Calculated properties

MgPb5SSe5 (#10), +3% biaxial strain in the (001) plane by PET-OMat-S (machine-learned potential) -> volume 28.8 Å³ per atom
Co3La2Mn (#63) by r2SCAN meta-GGA -> volume 17.8 Å³ per atom
Cl7K3Mg2 (#139) by r2SCAN meta-GGA -> volume 26.0 Å³ per atom
NaNi3O12Sr6 (#5) by r2SCAN+U -> volume 12.9 Å³ per atom
Ni5Pd (#12) by MACE-MPA-0 (machine-learned potential) -> volume 11.8 Å³ per atom
Ag2BeS4Sn (#121) by r2SCAN meta-GGA -> volume 21.1 Å³ per atom
Sr3Mg2P4 (C2/m), +1% biaxial strain in the (100) plane by r2SCAN meta-GGA -> volume 24.9 Å³ per atom
InC (P-3m1) by r2SCAN+rVV10 -> volume 18.1 Å³ per atom
SrO (P63/mmc) by rigid-ion Morse (force field) -> volume 21.0 Å³ per atom [observed: SrO (Fm-3m): volume 17.18 Å³/atom (diffraction)]
PdNi2 (Fmmm) by EAM (force field) -> volume 12.4 Å³ per atom
AgS2Sc (#156) by DFT (PBEsol) -> volume 20.1 Å³ per atom
thortveitite-type O7Si2Y2 by MACE-MPA-0 (machine-learned potential) -> volume 13.5 Å³ per atom [observed: volume 12.92 Å³/atom (280 K, diffraction)]
O11Sc2Si4 (#2), +1.6% uniaxial strain along [100] by SevenNet-l3i5+D3(BJ) (machine-learned potential) -> volume 14.7 Å³ per atom
GaIn2La3 (#164), -1.5% uniaxial strain along [11-20] by r2SCAN meta-GGA -> volume 29.4 Å³ per atom
La2STe2 (#166), +3% biaxial strain in the (0001) plane by r2SCAN+D4 -> volume 37.0 Å³ per atom
FeAlSn (I4mm), +0.75% biaxial strain in the (001) plane by DFT (PBEsol) -> volume 15.3 Å³ per atom
AlHfTi (#164) by r2SCAN meta-GGA -> volume 18.4 Å³ per atom
In2N4W (#148) by r2SCAN meta-GGA -> volume 16.7 Å³ per atom
AlLiMnO4 (#74) by r2SCAN+U -> volume 9.3 Å³ per atom
Cl5STl2V (#107), +1% biaxial strain in the (001) plane by PET-OMat-S (machine-learned potential) -> volume 27.7 Å³ per atom
Hf4CF3 (Pm-3m) by SevenNet-l3i5 (machine-learned potential) -> volume 13.0 Å³ per atom
AuPd3 (Cmmm), at 6 GPa by HSE06 hybrid DFT (remark: doubtful: it relaxed to a cell whose proportions differ from the given one's by over 8%) -> volume 15.1 Å³ per atom
AgFr2NbS4 (#70) by r2SCAN+rVV10 -> volume 33.0 Å³ per atom
Bi4Sc2Sr3 (#12) by r2SCAN+rVV10 -> volume 34.6 Å³ per atom
Ti2Ni3Bi3 (P3112) by r2SCAN+rVV10 -> volume 19.3 Å³ per atom
C3TiV5 (#12) by r2SCAN meta-GGA -> volume 11.3 Å³ per atom
Al2La6NO (#225), -2% biaxial strain in the (110) plane by r2SCAN meta-GGA -> volume 25.3 Å³ per atom
Ga3InP2Sb2 (#9) by PET-OMat-S (machine-learned potential) -> volume 26.8 Å³ per atom
O2Se (#26), +0.75% biaxial strain in the (100) plane by MACE-MPA-0+D3(BJ) (machine-learned potential) -> volume 15.0 Å³ per atom [observed: unstrained O2Se (P42/mbc): volume 14.65 Å³/atom (173 K, diffraction)]
MgNSc3 (#8) by r2SCAN meta-GGA -> volume 19.0 Å³ per atom
Pt3Si5Sr2 (#72) by r2SCAN meta-GGA -> volume 18.1 Å³ per atom
Al4CuRh3 (#123) by r2SCAN meta-GGA -> volume 13.1 Å³ per atom